Formula, Symmetry, System, Functional, Remark, Result, experiment
ZnMgSeS, "R3m, #160", electrons as charge carriers, r2SCAN + SOC, -, Seebeck coefficient α for a doping density of 1e+18/cm³ at 600 K -367 μV K⁻¹; Seebeck coefficient α for a doping density of 1e+19/cm³ at 600 K -181 μV K⁻¹; Seebeck coefficient α for a doping density of 1e+20/cm³ at 600 K -57 μV K⁻¹, -
Sn₄CaSr₃O₁₂, "Pm, #6", electrons as charge carriers, r2SCAN + SOC, -, Seebeck coefficient α for a doping density of 1e+18/cm³ at 600 K -460 μV K⁻¹; Seebeck coefficient α for a doping density of 1e+19/cm³ at 600 K -266 μV K⁻¹; Seebeck coefficient α for a doping density of 1e+20/cm³ at 600 K -101 μV K⁻¹, -
hexagonal WSe₂ (0001) covered by monoclinic TaTe₂ (201̄), -, -, r2SCAN+rVV10, this method failed a lab check: work of separation, work of interfacial separation 0.30 J/m^2, -
Sc4PdCu2Zn, R-3m, -, r2SCAN, -, Sc 3d electron count per atom (filled states) 1.9; band center ε_3d − EF of occupied Sc states -1.93 eV; Pd 4d electron count per atom (filled states) 9.3; band center ε_4d − EF of occupied Pd states -3.82 eV; Cu 3d electron count per atom (filled states) 9.7; band center ε_3d − EF of occupied Cu states -3.27 eV, -
Sn₃O₄, "P2₁/c, #14", valence-band holes, HSE06 + SOC, -, peak thermoelectric power factor per relaxation time at 300 K 19 ×10¹⁰ W/(m K² s); peak thermoelectric power factor per relaxation time at 600 K 40 ×10¹⁰ W/(m K² s); peak thermoelectric power factor per relaxation time at 900 K 54 ×10¹⁰ W/(m K² s), -
Pt₂BaSb₂, "C2/m, #12", -, r2SCAN, -, average volume of barium atoms by Bader partitioning 25.2 Å^3; average volume of platinum atoms by Bader partitioning 25.1 Å^3; average volume of antimony atoms by Bader partitioning 23.2 Å^3, -
CdSe, "P6₃mc, #186", -, r2SCAN+rVV10, -, first-order pressure coefficient of the electronic gap 41.3 meV/GPa; calculated band gap volume deformation potential -2.23 eV; calculated rate of change of the minimum vertical gap with the natural logarithm of volume -2.23 eV; bulk modulus B 54.0 GPa, "CdSe (wurtzite, P63mc): pressure slope of the gap 43 meV/GPa, bulk modulus 53 GPa"
AuRbTe₂, "P4/mbm, #127", -, HSE06, -, calculated band gap 1.28 eV, -
Mn₂BaO₄, "P2₁/m, #11", at T = 600 K, r2SCAN+U, -, phonon frequency below which 50% of the heat is carried for a grain size of 100 nm 175 1/cm; phonon frequency below which 90% of the heat is carried for a grain size of 100 nm 436 1/cm, -
Ag₂Li₂SeTe, "P6̄m2, #187", -, r2SCAN, -, ΔEf -0.58 eV per atom, -
Ga₂Be₃Nb₃(001) surface, "Cmcm, #63", -, r2SCAN, "on (001), O next to Be, H to Nb", r²SCAN barrier height ΔE‡ for dissociating adsorbed H₂O 0.33 eV; ETS for H₂O dissociation in r2SCAN -0.663 eV, -
AuPtNb₂, "I4/mmm, #139", -, r2SCAN, -, ΔEf -0.39 eV per atom, -
Mg₂KRbAs₂, "P4mm, #99", -, HLE17, doubtful, directional harmonic mean hole mass ⟨1/mh*⟩⁻¹ 0.796 m₀, -
PbK₂P₄O₁₂, "I4̄, #82", -, r2SCAN, -, frequency of the highest polar LO mode 1314 1/cm, -
InKS₂, "C2/c, #15", -, r2SCAN+rVV10, -, splitting of the top two valence bands 0.00 eV, -
Zr2Hf3Ir, R-3m, -, r2SCAN, -, minimum optical phonon frequency ω_min at the Γ point (imaginary modes negative) 52.00 1/cm, -